* Ga4Rb2O7 (space group No. 162): r²SCAN dNN(Ga–O) 1.87 Å, dNN(Rb–O) 2.90 Å
* Ni2PdRuB2 (space group No. 42), biaxially strained by -1.6% in the (010) plane: r²SCAN (remark: doubtful: the average over energy may be far from the value at the Fermi level itself, and can even change the other way) density of electronic states g(E) within roughly 0.2 eV on either side of the Fermi level 0.434 states/eV per atom
* C10H18O4 (space group P-1): r²SCAN+rVV10 E_hull 116 meV per atom, cohesive energy (E_coh) 4.46 eV atom⁻¹, crystal density 1.32 g/cm3
* LuRbS2(10-14) (space group No. 166), outermost layer S, subsurface RbLu: r²SCAN+rVV10 vertical relaxation of surface sulfur (negative towards the centre of the slab) 0.00 Å
* PtTa4P(332) (space group No. 124): r²SCAN surface energy per unit area 2.4 J/m2
* CuCoHfSi2 (space group No. 119): MACE-MPA-0 (machine-learned potential) mean atomic volume 14 Å³ per atom
* La4IrCu (space group P21/m): r²SCAN EFG tensor eigenvalue Vzz for Cu 5.24 ×10²¹ V/m², EFG asymmetry parameter η at the Cu site 0.53, magnitude of the Cu quadrupole coupling constant 27.9 MHz, highest-frequency Cu NQR line 14.6 MHz
* V4Sr4O11 (space group No. 15): HSE ΔEf -2.9 eV atom⁻¹
* non-crystalline indium tin tungsten magnesium oxide (Sn/(In+Sn+W+Mg) = 0.19, W/(In+Sn+W+Mg) = 0.07, Mg/(In+Sn+W+Mg) = 0.05): r²SCAN+rVV10 (remark: a learned potential made the glass; this method failed its lab check; its conductivities tend to be low) Allen-Feldman thermal conductivity at 100 K 0.413 W/(m·K), Allen-Feldman thermal conductivity at 150 K 0.539 W/(m·K), Allen-Feldman thermal conductivity at 200 K 0.628 W/(m·K), Allen-Feldman thermal conductivity at 250 K 0.690 W/(m·K), Allen-Feldman thermal conductivity at 400 K 0.785 W/(m·K), Allen-Feldman thermal conductivity at 500 K 0.814 W/(m·K)
* CsRbN2O6 (space group No. 15): r²SCAN electron DOS mass mde 2.4 m_e, 300 K effective density of conduction-band states NC 9.3e+19 cm⁻³, energy separation to the next conduction band 0.23 eV, hole effective mass mh* 14 m_e, hole DOS mass mdh 11 m_e, VB effective density of states at 300 K 9.3e+20 cm⁻³
* monoclinic Cu2GeS3 (space group No. 9): r²SCAN high-frequency dielectric constant ε∞ (r2SCAN) 10.66
* Sn(100)/HfB2(10-11) interface: r²SCAN+rVV10 work of separation per unit area 1.91 J/m2, shortest nearest-neighbour distance across the interface 2.30 Å, CPD -0.322 eV
* Sr3PI3 (space group No. 214): r²SCAN+U ΔSCF, scaled to measurement est. first 4f-to-5d transition energy of Ce(III) in absorption 2.64 eV
* TaNi6Al (space group P4/mmm): r²SCAN (remark: metallic, and in good metals electrons carry most of the heat) Pugh ratio (K/G) 1.95, longitudinal wave speed cL 6.07 km/s, sound velocity vT (shear mode) 3.35 km/s, vm 3.73 km/s, Debye temperature θD 493 K, κ_min 1.4 W/(m·K)
* BC8 Si, uniaxial [111] strain of +2.4%, laterally clamped: Stillinger-Weber (force field) E_strain 1.588 meV per atom, longitudinal stress in uniaxial tension (+) or compression (−) 1.541 GPa
* Au2S (space group No. 129): r²SCAN+rVV10 imaginary part of the interband dielectric function at 3 eV 8.2, imaginary part of the interband dielectric function at 5 eV 9.9
* Ga5Zn3Sr2 (space group No. 115): r²SCAN mean Bader effective charge QB of Sr 1.36 e, mean Bader effective charge QB of Zn -0.32 e, mean Bader effective charge QB of Ga -0.35 e
* MgS0.125Se0.875/InP on Ge0.875Sn0.125(110): HSE06 with spin–orbit coupling (remark: this method failed a lab check: barrier for electrons) conduction band step from MgS0.125Se0.875 to InP -0.628 eV
* ReAlCl8 (space group No. 63): r²SCAN+rVV10 local magnetic moment on Re 1.08 Bohr magnetons
* Ba2Au4In3Ge (space group P-4m2): r²SCAN Bader volume averaged over Ba sites 27.1 Å3, Bader volume averaged over Au sites 28.4 Å3, Bader volume averaged over In sites 22.0 Å3, Bader volume averaged over Ge sites 22.2 Å3
* C49 HfSi2 (space group No. 63): r²SCAN rms vibrational amplitude of hafnium along a single axis at T = 0 K 0.028 Å, rms vibrational amplitude of silicon along a single axis at T = 0 K 0.047 Å
* UP2S6 (space group No. 84): r²SCAN+rVV10 mean atomic volume 25 Å³ per atom
* Ac2O3 (space group No. 164): HSE softest optical mode frequency at q = 0 (negative if unstable) 79.69 1/cm
* In3Cs (space group No. 119), -1% [001] uniaxial strain: PET-OMAD-S (machine-learned potential) mean atomic volume 34 Å³ per atom [experiment: unstrained In3Cs (I-4m2): volume 34.77 Å³/atom (diffraction)]
* AuBa4NaC2O10 (space group No. 121), at 12 gigapascals: r²SCAN unit-cell parameter a 5.730 Å, c lattice constant 14.67 Å, crystal density 6.575 g/cm3, mean nearest-neighbour distance 1.821 Å, avg. NN distance at the Au site (4 neighbors) 1.952 Å
* ferroelectric LiNbO3 (space group R3c), at 6 GPa: r²SCAN mean atomic volume 10 Å³ per atom [experiment: LiNbO3 (R3c) at ambient pressure: volume 10.62 Å³/atom (300 K, diffraction)]
* AuYBaTeSe2(001) (space group No. 63), outermost layer a half layer of BaAuTe, subsurface Se, from the bulk band edges: r²SCAN+rVV10 CBM depth below vacuum 3.8 eV
* PtLa4PTe2 (space group No. 10): r²SCAN+rVV10 (remark: metallic, and in good metals electrons carry most of the heat) Pugh ratio (K/G) 2.34, longitudinal wave speed cL 3.78 km/s, sound velocity vT (shear mode) 1.97 km/s, vm 2.21 km/s, Debye temperature θD 210 K, κ_min 0.44 W/(m·K)
* PbK2GeBr6 (space group No. 146), at 1.5 gigapascals: GGA-PBEsol softest optical mode frequency at q = 0 (negative if unstable) 34.23 1/cm
* AlGa2AsSe3 (space group No. 8): r²SCAN+rVV10 dNN(Al–Se) 2.31 Å, dNN(Ga–Se) 2.34 Å, dNN(Ga–As) 2.43 Å
* Sc2AsO2 (space group No. 139): r²SCAN magnitude of the Sc quadrupole coupling constant 14.7 MHz, highest-frequency Sc NQR line 3.15 MHz, EFG tensor eigenvalue Vzz for O 1.38 ×10²¹ V/m², EFG asymmetry parameter η at the O site 0.00, magnitude of the O quadrupole coupling constant 0.855 MHz, highest-frequency O NQR line 0.257 MHz
* Ta2Ca3Na2O9 (space group No. 155): r²SCAN electronic dielectric constant 3.35, ε0 − ε∞ 9.08, optical refractive index 1.83, birefringence magnitude 0.064, R (below Eg) 0.086, electronic dipole polarizability 23.5 Å³ per formula unit